tetragonal MoV$_8$W (P4/n), superlattice period 2 + 2
functional: EV93
near-Fermi-level density of states (DOS, window half-width ≈ 0.4 eV): 1.367 states/eV per atom

La2NiGeO6 (C2/m)
functional: r2SCAN+U
antiferromagnetic transition temperature: 14 K
magnetic transition temperature from mean-field theory (MFT): 27 K
asymptotic Curie temperature: -54 K
magnon bandwidth: 11 meV
fastest spin-wave speed: 6.5 km/s
lowest spin-wave speed c$_{min}$: 1.1 km/s

ZnTe (110) contacted by Pd
functional: r2SCAN
interface energy: -0.0602 J/m^2

monoclinic Mg$_2$Se$_3$Sn$_2$Te (Cm), under biaxial strain of -3% in the (100) plane
functional: PBEsol
mean atomic volume: 24.1 A^3/atom

hexagonal HfPtZn (P$\bar{6}$2m)
functional: r2SCAN
frequency of the uppermost Hf NQR line: 129 MHz
EFG tensor eigenvalue V$_{zz}$ for Zn: 1.58 ×10²¹ V/m²
asymmetry parameter of the electric field gradient at Zn: 0.12

hexagonal La$_2$RhSi$_3$ (P6/mmm)
functional: r2SCAN
formation energy per atom: -0.99 eV atom⁻¹

cubic Ac (110)/orthorhombic ScAlN$_2$ (110) [wurtzite (10-10)]
functional: r2SCAN+rVV10
smallest cross-interface atomic separation: 2.60 Å
interface dipole potential step ΔV: 0.50 eV

CsGaSe$_2$-mC64 (C2/c)
functional: r2SCAN+rVV10
m$_e$* (DOS): 0.27 m₀
CB effective density of states at room temperature: 3.5e+18 per cm³
splitting between the lowest and second-lowest conduction bands: 0.30 eV
effective mass of holes: 1.4 m₀
valence-band density-of-states effective mass: 3.0 m₀
effective density of states for holes at room temperature: 1.3e+20 per cm³

monoclinic SrO$_2$ (strontium peroxide) (C2/c), (111) facet
functional: r2SCAN
surface energy σ: 0.65 J/m^2

triclinic C$_{10}$H$_{16}$Cl$_2$N$_4$O$_8$ (P$\bar{1}$)
functional: r2SCAN+rVV10
mean atomic volume: 9.2 A^3/atom
measured: volume = 10.02 Å³/atom (291 K, diffraction)

hexagonal Gd$_3$Pt$_5$ (P$\bar{6}$2m)
functional: r2SCAN
EFG tensor eigenvalue V$_{zz}$ for Gd: -14.7 ×10²¹ V/m²
asymmetry parameter of the electric field gradient at Gd: 0.35
magnitude of the Gd quadrupole coupling constant: 450 MHz
frequency of the uppermost Gd NQR line: 230 MHz

Mg3(BO3)F3 (P63/m), Cl on O's site, in the growth that favours it most
functional: r2SCAN with HSE06 band edges
formation energy E$_f$ of the defect with charge +1 for a Fermi level at the top of the valence band: -1.27 eV
formation energy E$_f$ of the defect with charge 0 for a Fermi level at the top of the valence band: 4.38 eV
formation energy E$_f$ of the defect with charge -1 for a Fermi level at the top of the valence band: 9.63 eV

monoclinic CoPSc (P2$_1$/m)
functional: r2SCAN
NN Co–P separation: 2.26 Å
NN Sc–P separation: 2.57 Å

BaMgRu2Ge2 (P4mm)
functional: r2SCAN
per-atom electron population of the occupied Ge(4p) states: 3.1
barycentre of the filled part of the Ge 4p band referenced to the Fermi energy: -3.00 eV

cubic Ir$_4$Sn$_4$Sr$_3$ (I$\bar{4}$3m)
functional: r2SCAN
phonon energy ħω below which 50% of the resistivity ρ(77 K) arises: 11 meV

SrPd2SiP (I4mm)
functional: r2SCAN
mean atoms-in-molecules (AIM) charge on Sr: 1.39 e
mean atoms-in-molecules (AIM) charge on Pd: -0.47 e
mean atoms-in-molecules (AIM) charge on Si: 0.56 e
mean atoms-in-molecules (AIM) charge on P: -1.01 e